DFT results

compound & symmetry & system & functional & remark & result & experiment \\
\hline
CaRhF$_{6}$ & C2/m, No. 12 & - & r²SCAN & - & largest magnetic moment from the spin density integrated over an atomic sphere 0.58 Bohr magnetons & - \\
ZnF$_{2}$ (110) [P4$_{2}$/mnm] covered by NiB (010) [Cmcm] & - & - & r2SCAN+rVV10 & this method failed a lab check: work of separation & work of separation 0.634 J/m^2 & - \\
RbBaAg$_{2}$Te$_{4}$ & I4mm, No. 107 & - & r2SCAN+rVV10 & - & hyperbolic window width 1.71 eV; ⟨ε$_{2}$^inter⟩ (800–2500 nm) 2.4 & - \\
zincblende strontium oxide & F$\bar{4}$3m, No. 216 & - & rigid-ion Morse (force field) & - & shear modulus (VRH average) 5.30 GPa; VRH-averaged elastic modulus E 15.35 GPa; ΔE relative to the B1 phase 288.6 meV per atom; Voigt-Reuss-Hill Poisson ratio ν$_{VRH}$ 0.447; polycrystalline P-wave velocity 3.863 km s⁻¹; v$_{t}$ (polycrystal) 1.196 km s⁻¹ & SrO (Fm-3m): shear modulus 58.7 GPa, Poisson's ratio 0.235 (isotropic average of measured elastic constants); SrO (cubic, Fm-3m): Young's modulus 143 GPa (293 K, polycrystal average from single-crystal data); SrO (rock salt, Fm-3m): longitudinal speed of sound 5.817 km/s (single crystal, 298 K, Hill average from single-crystal constants, ultrasonic pulse), transverse speed of sound 3.435 km/s (single crystal, 298 K, Hill average from single-crystal constants, ultrasonic pulse) \\
SnGeO4 & Pbcn & gap: HSE06, wavelength: 589, thickness: 500 & r2SCAN with independent particles and HSE06's gap, at 589 nm & - & real part of the refractive index at 589 nm (provided the direct gap exceeds the photon energy) 1.97; birefringence at 589 nm (if below the direct band gap) 0.041 & - \\
KYO$_{2}$ & R$\bar{3}$m, No. 166 & window: 120 400 & GGA-PBEsol & - & position of the strongest Raman peak between 120 and 400 cm⁻¹ 352 1/cm; dS/dΩ of the strongest Raman line within 120–400 cm⁻¹ 78.6 10⁻⁹ per cm and steradian; Raman efficiency summed over all non-longitudinal modes between 120 and 400 cm⁻¹ 78.6 10⁻⁹ per cm and steradian; Raman area ratio A$_{peak}$/A$_{total}$ (strongest peak within 120–400 cm⁻¹ over full spectrum) 89 %; highest Γ-point phonon frequency without LO–TO splitting 470 1/cm & - \\
YScCu$_{2}$Ga$_{2}$ & P$\bar{3}$m1, No. 164 & P = 9 GPa & r²SCAN & without LO-TO splitting & highest phonon wavenumber at q = 0 (without LO–TO splitting) 272 1/cm & - \\
rocksalt scandium nitride & - & O$_{N}$ defect, at the chemical potential limit most favorable to the defect & r2SCAN with HSE06 band edges & further charges may be stable; Its formation energy is below zero at every Fermi level, so either the crystal takes up this defect in bulk, or a competing phase that would limit it isn't listed & defect formation energy of the +1 charge state for E$_{F}$ at the valence band edge -1.47 eV & - \\